First-principles data

Zr2Pt9Au [P4/mmm]
functional: DFT (r2SCAN)
real part ε1 of the complex permittivity for 633 nm light: 5.2
ε″(633 nm): 39

Cs2InGaH4 [Amm2]
functional: TASK
electron effective mass m*: 0.17 m0

Cs3MnF7 [P4/mbm]
functional: r2SCAN+U
averaged Cs self-IFC: 34 N/m
averaged Mn self-IFC: 663 N/m
averaged F self-IFC: 119 N/m

anti-K2NiF4-type Ba4Sb2O
functional: DFT (r2SCAN)
formation energy from the elements: -1.79 eV per atom

HfAl2 [P6/mmm]
functional: DFT (LDA)
V/N: 16.8 A^3/atom

HfMnZn2 [P63/mmc]
functional: DFT (r2SCAN)
V/N: 15.8 A^3/atom

CsCoScSe3 [Cmcm], absolute temperature 300 K
functional: r2SCAN+rVV10
third-order force as a percentage of the second-order force for classical thermal displacements: 23
% of heat-carrying phonon scattering from 4ph processes: 12
tunnelling contribution as a percentage of thermal conductivity: 4

Ba3Sn2P4 [P21/c], substitutional oxygen impurity at the phosphorus site (OP), crystallographic site 4e at (0.07, 0.68, 0.2), synthesis conditions most favoring the defect
functional: r2SCAN+rVV10 with HSE06 band edges
remark: further charges may be stable
ΔEf(q = +1) with the Fermi energy at the VBM: 1.02 eV
ΔEf(q = -1) with the Fermi energy at the VBM: 2.73 eV

indium monosulfide [Pnnm]
functional: PBEsol+D3(BJ)
hole effective mass mh* harmonically averaged over directions: 0.507 m0

CaPt2Ge2 [C2/m]
functional: DFT (r2SCAN)
unscreened free-carrier plasma energy ħω_p: 4.69 eV
minimum unscreened ħω_p over polarizations: 3.79 eV
lowest plasmon energy: 14.45 eV
solar absorptivity of the opaque material: 47 %
visible transmittance T_vis at a film thickness of 10 nm: 32 %
hyperbolic bandwidth: 0.00 eV

zirconium dodecaboride [Fm-3m], neutral boron monovacancy (VB), B-rich growth conditions
functional: DFT (r2SCAN)
formation energy E_f: 3.12 eV

K3GdP2 [Ibam]
functional: r2SCAN+rVV10
NV (300 K): 4.2e+19 per cm³
E(VB) − E(VB−1) in the spin channel of the valence-band maximum: 0.16 eV
absolute energy difference between the majority- and minority-spin VBMs: 0.18 eV

YSbTe [Pnma]
functional: r2SCANh
theoretical minimum direct band gap: 1.17 eV
crystallographic density Dx: 6.59 g/cm³
decomposition energy (negative if stable): 35 meV atom⁻¹

a-S0.554Te0.226As0.13Si0.09
functional: a learned potential
dens.: 3.271 g/cm³
total atomic number density: 33.456 atoms/nm³
average coordination number: 2.362

Sr2Bi2Ti2OF2 [I4/mmm]
functional: DFT (r2SCAN)
remark: In frozen waves, with the same functional and other k-points, the mode nearest to the one at 444 cm⁻¹ lies at 464, so that frequency is doubtful
pressure coefficient of the highest-frequency mode: 11.8 cm-1/GPa
Grüneisen parameter of the highest-frequency mode: 1.71
smallest Gruneisen parameter of phonon modes at 50 cm-1 and above: -0.16
bulk modulus: 64 GPa

KPbMoF6 [P-31c]
functional: hybrid DFT (HSE06)
largest absolute integrated magnetization in any Mo atomic sphere: 1.76 Bohr magnetons

Ni4Pd2In2N [P4/mmm]
functional: DFT (r2SCAN)
formation energy from the elements: -0.22 eV per atom

ZnTe(110) (F-43m)/NaI(100) (Fm-3m) junction
functional: r2SCAN+rVV10
work of interfacial separation: 0.15 J/m^2
smallest cross-interface atomic separation: 3.03 Å
interface dipole: 0.50 eV

Ba4SrAu2O8 [I4/mmm]
functional: DFT (r2SCAN)
electron effective mass m*: 0.68 m0

ScZr2Cu3 [P4/mmm]
functional: DFT (r2SCAN)
shear modulus: 40.5 GPa
elastic modulus (E): 109 GPa
Poisson's ratio ν: 0.34
crystallographic density Dx: 6.72 g/cm³
modulus of hydrostatic compression: 113 GPa
AU: 0.25

wurtzite aluminum nitride, aluminum diffusion via vacancies, charge state -3
functional: hybrid DFT (HSE06)
remark: not checked against measurements
migration barrier for a second-nearest-neighbor hop of 3.11 Å: 2.17 eV

Li3Sc3HfS8 [R-3m]
functional: DFT (r2SCAN)
closest Hf–S contact distance: 2.55 Å
closest Sc–S contact distance: 2.58 Å
closest Li–S contact distance: 2.66 Å

YAlCO [P63mc], absolute temperature 600 K
functional: DFT (r2SCAN)
lattice thermal conductivity: 8.9 W/(m·K)
lattice thermal conductivity without isotope scattering: 8.9 W/(m·K)
phonon thermal conductivity for a grain size of 100 nm: 5.9 W/(m·K)
lattice heat diffusivity: 3.1 mm²/s
volumetric heat capacity at constant volume: 2.86 MJ/(m³ K)
heat-capacity-weighted anharmonic linewidth (% of frequency): 3.0

monoclinic Cu2GeS3 [Cc], on the r2SCAN structure
functional: CAM-B3LYP
theoretical VBM–CBM gap: 3.79 eV
expt.: band gap 1.59 eV (exciton photoluminescence)